According to DFT (r2SCAN), Al9Ir3Sc2 in Cmcm has an unscreened free-carrier plasma energy ħω_p of 3.39 eV, a minimum unscreened ħω_p over polarizations of 2.45 eV, a lowest volume plasmon energy Ep of 18.22 eV, a percentage of solar radiation absorbed by an opaque slab of 51 %, a visible transmittance T_vis at a film thickness of 10 nm of 22 % and a hyperbolic window width of 0.00 eV.

According to DFT (r2SCAN), Fe5NiO8(10-11) surface in R-3m (Fe termination above Fe and 4 O and, on the other side, Fe termination above 4 O) has an average surface energy of the two slab faces of 1.62 J/m² and an average of the principal surface stresses (mean of both faces, tension positive) of -1.7 N/m.

According to r2SCAN+rVV10 with HSE06 band edges, interstitial Ru in α-GeTe in R3m has an emission FWHM at 300 K for hole capture in charge state -1 of 0.20 eV.

At the r2SCAN+U level, Co5SbO8 in C2/c shows a B of 165 GPa.

At the hybrid DFT (HSE06) level, ordered InSb0.5As0.5 in P-4m2 shows a computed band-gap energy of 0.14 eV. Experiment gives InSb0.5As0.5 (alloy, zinc blende, F-43m) a band gap of 0.11 eV (film, 5 K, magneto-infrared transmission).

According to r2SCAN with HSE06 band edges, substitutional C on the N site (CN) in GaNOZn in Pca21 (μi fixed by the host's decomposition phases) has a defect formation energy at mid-gap of 3.01 eV.

According to r2SCAN+DMFT at 600 K with a fixed double counting, Dy3Fe2B10 in P2/m (double counting: fixed, bands: r2scan, kelvin: 600, wavelength: 5000) (remark: 4f levels left out) has a band gap in the paramagnetic state (DMFT optics) of 0.0 eV, a 5000 nm optical reflectivity within DMFT of 84 %, an α(5000 nm) from DMFT of 25.5 per μm, a conductivity spectral weight from 0 to 0.5 eV in DMFT, normalised to its band-theory value of 96 %, a DMFT solar absorptance of a flat surface of 52 % and a visible light transmittance of a 10 nm metal film (DMFT) of 29 %.

According to r2SCAN + SOC, Co8LaMg3 in R3m has a magnetocrystalline anisotropy constant of 0.98 MJ/m³, a magnetic anisotropy energy (MAE) of 0.13 meV per magnetic atom, a magnetic anisotropy field HK of 3.1 T, a magnetic hardness parameter √(K/(μ₀M_s²)) of 1.38, an upper limit of the energy product of 129 kJ/m³ and a spin magnetization μ₀M of 0.81 T.

At the r2SCAN+rVV10 level, R-3m Bi(01-15) on P4mm PbTiO3(100) shows a d_min (film–substrate) of 2.90 Å and a dipole potential step across the interface of -0.183 eV.

At the DFT (r2SCAN) level, BaGa2Si4 in Cmc21 (ISPIN = 1) shows a theoretical density of 4.32 g/cm3, an energy of cohesion of 4.05 eV/atom and a total DOS at the Fermi energy of 0.056 per eV per atom.

According to r2SCAN+rVV10, Y4IrTe3 in Cmmm has a computed band-gap energy of 0.00 eV.

According to Boltzmann equation in r2SCAN+rVV10, Ba2GaTe5Y in Cmc21 has a ratio of coherence conductivity κc to total lattice thermal conductivity κL at 300 K (BTE with the r2SCAN functional) of 7.72 %, a κL,max/κL,min at 300 K (r2SCAN, BTE) of 4.06, a minimum over directions of the lattice thermal conductivity κl at 300 K from r2SCAN Boltzmann transport of 0.64 W/mK, a mean relative phonon linewidth at 300 K (BTE, r2SCAN) of 1.55 % and a κl,avg (300 K, phonon BTE, r2SCAN) of 1.39 W/mK.

At the r2SCAN+D3(BJ) level, Hf3S3SeTe2 in P31m ([11-20], [0001] shear strain component = +1.12%) shows an avg. NN distance rNN of 2.629 Å, a shortest center-to-vertex distance in the Te coordination polyhedron of 2.879 Å and a first-shell Te bond distance (max.) of 2.882 Å.

According to r2SCAN+U, CrF6Na in Pnma has a density of states effective mass for electrons of 9.1 m_0, a 300 K effective density of conduction-band states NC of 6.9e+20 cm^-3, an energy separation to the next conduction band of the same spin of 0.00 eV, an energy of the opposite-spin conduction band minimum above the CBM of 0.90 eV, a hole effective mass mp* of 27 m_0 and a valence-band density-of-states effective mass of 21 m_0.

At the DFT (r2SCAN) level, BRhSc in P2/m shows a theoretical density of 6.77 g/cm3, an energy of cohesion of 6.04 eV/atom and a total DOS at the Fermi energy of 0.344 per eV per atom.

According to r2SCAN+rVV10, La4PSe3 in I4/mmm has a principal component of the electric field gradient at the phosphorus site of -1.35 ×10²¹ V/m² and an asymmetry parameter of the electric field gradient at P of 0.00.

According to PBEsol + SOC, half-Heusler BiNiZr has a superconducting critical temperature Tc at μ* = 0.10 of 3.0 K and a superconducting critical temperature Tc at μ* = 0.16 of 1.3 K.

At the DFT-PBEsol level, SrCuSi in P63/mmc shows a volume per atom of 22.0 Å³/atom.

At the rev-vdW-DF2 level, InTe2 in P-3m1 shows a bulk modulus of 45 GPa.

At the MACE-MPA-0 (machine-learned potential) level, NiAs-type niobium(II) sulfide in P63/mmc ((10-10) biaxial strain, ε = -3%) shows a softest optical mode frequency at q = 0 (negative if unstable) of 150.2 1/cm.

At the r2SCAN+rVV10 level, Cl7Cs3Mg2 in I4/mmm (at T = 300 K) shows a median group velocity vg of the heat carriers in the most thermally resistive direction of 1.1 km s⁻¹ and a median phonon lifetime (heat-carrying modes, minimum-κ direction) of 19 ps.

At the DFT (r2SCAN) level, AlCuMg14O16 in P4/mmm shows an elastic shear modulus of 121 GPa, an elastic modulus of 292 GPa, a Poisson ratio of 0.21, a theoretical density of 3.83 g/cm3, a B of 167 GPa and a universal anisotropy index (5G_V/GR + KV/KR − 6) of 0.21.

At the DFT (r2SCAN) level, V3PdAu in I4mm shows a relative change in magnetic moment per unit volumetric strain, (dM/M)/(dV/V) of 4.33 and a B of 154 GPa.

At the DFT (r2SCAN) level, Ag6Ca5In in Immm shows an Ag 4d orbital occupancy per atom of 9.9, a band center ε_4d − EF of occupied Ag states of -5.08 eV, an In 5s orbital occupancy per atom of 1.6, a band center ε_5s − EF of occupied In states of -5.31 eV, an In 5p orbital occupancy per atom of 3.0 and a band center ε_5p − EF of occupied In states of -2.33 eV.

According to DFT (r2SCAN), CrW in Imma has a magnetic moment of 0.00 μB/atom.

According to r2SCAN+rVV10, Sc4SeS2 in R-3m has a volume per atom of 19.6 Å³/atom.

According to r2SCAN+U, Ba4Co6F19 in C2 (at 300 K) has a phonon frequency below which 50% of the heat is carried of 44 1/cm and a phonon frequency below which 90% of the heat is carried of 91 1/cm.

According to DFT (r2SCAN), olivine-type Mg2Se4Si (at T = 300 K) has a lattice thermal conductivity (kL) of 2.8 W/mK, a κL (isotopically pure) of 2.9 W/mK, a phonon thermal conductivity for a grain size of 100 nm of 2.0 W/mK, a phonon thermal diffusivity of 1.7 mm²/s, an isochoric heat capacity Cv of 1.62 MJ/(m³ K) and a Cv-weighted anharmonic phonon linewidth as % of frequency of 2.1.

According to r2SCAN+U shifted to the HSE06 gap, Mg30CoTiO32 in P4/mmm has a refractive index for 589 nm light polarised normal to the c axis of 1.76 and an index of refraction for c-polarized light (589 nm) of 1.85.

At the DFT (r2SCAN) level, LiO6ScSi2 clinopyroxene in C2/c shows a theoretical density of 3.07 g/cm3, an E_compound − E_competing phases of -5 meV/atom and an energy of cohesion of 6.37 eV/atom.

At the DFT (r2SCAN) level, Be2N2Zn in R-3m shows a computed band-gap energy of 1.03 eV.

According to r2SCAN with HSE06 band edges, substitutional Ge on the Si site (GeSi) in AgBa2Si3 in Fddd (lattice site 32h, frac. coords 0.11 0.3 0.88, in the growth limit where the defect forms most readily) has a formation energy at the VBM for charge state 0 of 0.07 eV.